{"compound": "AuCu3-type In3Y", "space_group": "Pm-3m, cubic", "method": "DFT-r2SCAN", "remark": "doubtful", "density of states within about 0.2 eV of the Fermi level [states/eV per atom]": 0.447}
{"compound": "Ti2SiB2", "space_group": "P6_3/mmc, hexagonal", "method": "DFT-r2SCAN", "shear modulus [GPa]": 163, "Young's modulus [GPa]": 380}
{"compound": "In5Th3Po2", "space_group": "I4/mmm, tetragonal", "method": "DFT-r2SCAN", "magnetic moment [μB/atom]": 0.00}
{"compound": "BeGeP2", "space_group": "I-42d", "method": "DFT-r2SCAN", "density [g/cm³]": 3.41, "energy above competing phases [meV/atom]": -41, "cohesive energy [eV/atom]": 3.95}
{"compound": "Nb2SnTe4", "space_group": "P2_1/c, monoclinic", "method": "r2SCAN+rVV10", "formation energy [eV/atom]": -0.52}
{"compound": "HgMnSe4C4N4", "space_group": "I-4, tetragonal", "method": "DFT-r2SCAN", "largest atomic moment [μB]": 3.92, "magnetisation [T]": 0.00, "lead of parallel spins over the best other order [meV per magnetic atom]": -1}
{"compound": "MoHfCa2O6", "space_group": "P2_1/c, monoclinic", "method": "r2SCAN+U", "density [g/cm³]": 6.06, "energy above competing phases [meV/atom]": 4}
{"compound": "AlGa3P3As", "space_group": "Cm, monoclinic", "system": "biaxial ε∥ = +2%, (001) plane", "method": "PBE+D3", "hole mass (harmonic mean over directions) [m_e]": 0.192, "energy relative to the unstrained cell [meV/atom]": 7.565, "mean in-plane stress, positive in tension [GPa]": 2.792}
{"compound": "InRh4Sc3", "space_group": "Im-3m, cubic", "method": "DFT-r2SCAN", "energy above competing phases [meV/atom]": -7, "states at Fermi level [per eV per atom]": 0.23}
{"compound": "RbBrF4", "space_group": "Amm2, orthorhombic", "method": "DFT-r2SCAN", "volume [Å³/atom]": 21.4}
{"compound": "baddeleyite-type HfO2 (001) surface", "system": "13.1 Å slab", "experiment": "bulk HfO2 (monoclinic, P21/c): band gap = 5.7 eV", "method": "DFT-r2SCAN", "calculated band gap [eV]": 4.27}
{"compound": "TlCsO2", "space_group": "Pbca, orthorhombic", "method": "r2SCAN+rVV10", "density [g/cm³]": 7.32, "energy above competing phases [meV/atom]": 7, "cohesive energy [eV/atom]": 3.35}
{"compound": "AlScN2", "space_group": "R3m, rhombohedral", "system": "[1-100] axis strained uniaxially by -0.8%", "method": "DFT-PBEsol", "lattice constant a [Å]": 3.232, "lattice constant c [Å]": 16.20, "density [g/cm³]": 3.378, "mean distance to the nearest neighbour [Å]": 1.945, "shortest distance from Al to its first shell of neighbours [Å]": 1.895, "longest distance from Al to its first shell of neighbours [Å]": 1.967}
{"compound": "Mn3CrU2", "space_group": "Ama2, orthorhombic", "method": "DFT-PBE", "density [g/cm³]": 13.23, "energy above competing phases [meV/atom]": 34, "cohesive energy [eV/atom]": 4.72, "states at Fermi level [per eV per atom]": 1.55}
{"compound": "SrLiBr3", "space_group": "Cmcm, orthorhombic", "method": "DFT-r2SCAN", "magnetic moment [μB/atom]": 0.00}
{"compound": "InCuAg", "space_group": "F-43m, cubic", "method": "DFT-PBEsol", "volume [Å³/atom]": 18.6}
{"compound": "HgCd3S4", "space_group": "P-43m, cubic", "method": "Stillinger-Weber (force field)", "volume [Å³/atom]": 24.9}
{"compound": "ZnThPN", "space_group": "P4/nmm, tetragonal", "method": "DFT-r2SCAN", "remark": "without LO-TO splitting", "highest zone-center phonon [cm-1]": 565}
{"compound": "GaAlCl4", "space_group": "I41/a", "method": "r2SCAN+D4", "volume [Å³/atom]": 26.4}
{"compound": "rock-salt NaCl", "space_group": "Fm-3m", "system": "+0.75% biaxial strain in the (001) plane", "experiment": "NaCl (Fm-3m): highest zone-centre phonon = 164 cm⁻¹ (film, far-infrared transmission)", "method": "DFT-r2SCAN", "remark": "without LO-TO splitting", "highest zone-center phonon [cm-1]": 187}
{"compound": "Al7Cu16Ca6", "space_group": "Fm-3m, cubic", "method": "DFT-r2SCAN", "volume [Å³/atom]": 16.2}
{"compound": "ErSc3O6", "space_group": "P-1", "system": "no spin", "method": "DFT-r2SCAN", "volume [Å³/atom]": 12.5}
{"compound": "BaCeAs2", "space_group": "R-3m", "method": "r2SCAN+rVV10", "magnetic moment [μB/atom]": 0.00}
{"compound": "CdSO4", "space_group": "P3_121, trigonal", "experiment": "CdSO4 (Pmn21): volume = 12.12 Å³/atom (diffraction)", "method": "DFT-r2SCAN", "volume [Å³/atom]": 12.3}